Simulation summary

gadolinium nickel boride (Gd3Ni7B2) in P63/mmc
functional: Meep, on r2SCAN
wire-grid extinction ratio at 365 nm: 28.8 dB
wire-grid transmittance at 365 nm: 66 %

iron titanium silicide (Fe4Ti3Si) in Im-3m
functional: rSCAN
density of states within about 0.2 eV of the Fermi level: 0.111 states/eV per atom

tantalum niobium carbide (TaNbC) in P3m1
functional: DFT-r2SCAN
interband ε2 (3 eV): 16
interband ε2 (5 eV): 13

ScPbO2Cl in I4mm
functional: DFT-HSE06
volume: 18.2 Å³ per atom

Cs2MgGeBr6 in Fm-3m
functional: r2SCAN+rVV10
calculated band gap: 2.71 eV

rock-salt yttrium antimonide in Fm-3m
functional: HSE06 + SOC
undoped Seebeck coefficient with scattering by density of states (300 K): -4 μV/K
undoped Seebeck coefficient with scattering by density of states (600 K): -7 μV/K
undoped Seebeck coefficient with scattering by density of states (900 K): -9 μV/K

inverse perovskite Ca3SnO, Sn 3d core electrons, reference: white tin, in space group 141
functional: DFT-r2SCAN
binding energy from the valence band top: 484.34 eV
binding energy shift: -0.56 eV
initial state part of the shift: -1.01 eV
screening part of the shift: 0.45 eV

K2LiAsO4 in P21/c
functional: DFT-PBEsol
net magnetic moment: 0.00 μB per atom

galena (lead sulfide) in Fm-3m
functional: B3LYP
lattice constant a: 6.076 Å
lab value: a = 5.94 Å (295 K, synchrotron X-ray powder diffraction)

VCoSi in F-43m
functional: DFT-HSE06
volume: 12.8 Å³ per atom
lab value: VCoSi (Pnma): volume = 12.23 Å³/atom (293 K, diffraction)

Mg5Ag4Cu intermetallic in P4/mmm, In substituting for Ag (8-fold site), substituted fraction x = 1/16
functional: vdW-DF-cx
remark: doubtful: it includes the strain energy of another functional's geometry
substitution energy: 0.46 eV

copper gold telluride (CuAu3Te2) in R-3m
functional: r2SCAN+rVV10
electrons per atom (filled shells, Te 5p): 4.4
band centre from the valence band top (filled shells, Te 5p): -3.07 eV

hexagonal CaIn2P2(10-10) covered by fcc aluminum(110)
functional: r2SCAN+rVV10
remark: this method failed a lab check: work of separation
work of separation: 0.828 J/m²

lanthanum zinc nitride (LaZn3N3) in P63/mmc
functional: a fit to the RPA's screening (on r2SCAN's bands)
inverse range of the screening: 1.38 Å⁻¹

hexagonal manganese antimonide (10-11)/indium monoselenide (0001) (P63/mmc) interface
functional: r2SCAN+rVV10 with HSE06 band edges
remark: this method failed a lab check: a barrier's change between two metals on one substrate
electron barrier: 0.62 eV
hole barrier: 0.51 eV

superfluorous phase B (Mg10Si3O14F4)
functional: DFT-r2SCAN
field gradient Vzz (F): -4.98 ×10²¹ V/m²
field gradient's asymmetry (F): 0.48

Fm-3m Au(111) on Fm-3m HgF2(111), fit 2
functional: r2SCAN+rVV10
remark: this method failed a lab check: work of separation
work of separation: 0.923 J/m²

strontium iridium oxide (Sr6IrO) in P-31m, +0.8% strain applied along the [0001] axis
functional: r2SCAN+SOC
volume: 40.5 Å³ per atom

Mn4Fe2Ga3 intermetallic in P-3m1
functional: DFT-r2SCAN
bulk modulus: 98 GPa

Ba2InSbS5 in Cmc21, free carriers (electrons)
functional: HSE06 + SOC
Seebeck coefficient at 600 K (doping 1e+18 per cm³): -638 μV/K
Seebeck coefficient at 600 K (doping 1e+19 per cm³): -439 μV/K
Seebeck coefficient at 600 K (doping 1e+20 per cm³): -244 μV/K
Seebeck coefficient at 600 K (doping 1e+21 per cm³): -62 μV/K

silver palladium chromium oxide (AgPdCrO4) in Imma
functional: r2SCAN+U
rms displacement along one axis at 298 K (Ag): 0.100 Å
rms displacement along one axis at 298 K (Pd): 0.063 Å
rms displacement along one axis at 298 K (Cr): 0.068 Å
rms displacement along one axis at 298 K (O): 0.078 Å

PtI3 in C2/c, Te on I's site, site 8f at 0.14 0.1 0.12, in equilibrium with the phases into which the crystal would decompose
functional: r2SCAN+rVV10 with HSE06 band edges
formation energy with Fermi level at valence band top (charge +1): 0.46 eV
formation energy with Fermi level at valence band top (charge 0): 0.69 eV
formation energy with Fermi level at valence band top (charge -1): 1.53 eV

Ba7Zr8O24 in Pm-3m
functional: DFT-r2SCAN
remark: the magnetic order is undecided
largest atomic moment: 0.11 μB
magnetisation: 0.04 T
size of the spin polarisation at Fermi level: 84 %
lead of parallel spins over the best other order: 2 meV per magnetic atom

RhCuZn6 in Pmm2
functional: DFT-r2SCAN
calculated band gap: 0.00 eV